Computed values

## Eu2(CN2)Cl2 (C2/m)
DFT (r2SCAN) results
remark: without LO-TO splitting
highest zone-center phonon frequency: 2024 cm⁻¹

## YIr2B2 (Fddd)
DFT (r2SCAN) results
remark: has imaginary modes; without LO-TO splitting
highest zone-center phonon frequency: 837 cm⁻¹

## Ti3Sn (Pm-3m)
DFT (r2SCAN) results
remark: without LO-TO splitting
highest zone-center phonon frequency: 249 cm⁻¹

## In4Se3S (P6_3mc)
r2SCAN+rVV10 results
remark: without LO-TO splitting
highest zone-center phonon frequency: 270 cm⁻¹

## Cs2Na2SeTe (P4mm)
DFT-PBEsol results
remark: without LO-TO splitting
highest zone-center phonon frequency: 182 cm⁻¹

## Fe2Ga2S5 (P-3m1), +2.4% [11-20] uniaxial strain, lateral dimensions fixed
r2SCAN+rVV10 results
remark: not the ground state; without LO-TO splitting
highest zone-center phonon frequency: 435 cm⁻¹

## YZrSb2 (R-3m)
hybrid DFT (HSE06) results
remark: without LO-TO splitting
highest zone-center phonon frequency: 202 cm⁻¹

## r-boron monosulfide (R-3m)
r2SCAN+rVV10 results
remark: without LO-TO splitting
highest zone-center phonon frequency: 1046 cm⁻¹
measured: highest zone-centre phonon 1041 cm⁻¹ (rhombohedral layered r-BS, powder, Raman scattering)

## FeNi2Te4 (C2/m), +1% (001) biaxial strain
CHGNet 0.3.0 (machine-learned potential) results
remark: without LO-TO splitting
highest zone-center phonon frequency: 205 cm⁻¹

## CrCo2Te4 (C2/m)
PET-OMat-S (machine-learned potential) results
remark: without LO-TO splitting
highest zone-center phonon frequency: 221 cm⁻¹

## SrCaPt6Al4 (P6/mmm)
PET-MAD-S 1.6 (machine-learned potential) results
remark: without LO-TO splitting
highest zone-center phonon frequency: 434 cm⁻¹

## ZnGaSn (Fmmm)
DFT-PBEsol results
remark: without LO-TO splitting
highest zone-center phonon frequency: 217 cm⁻¹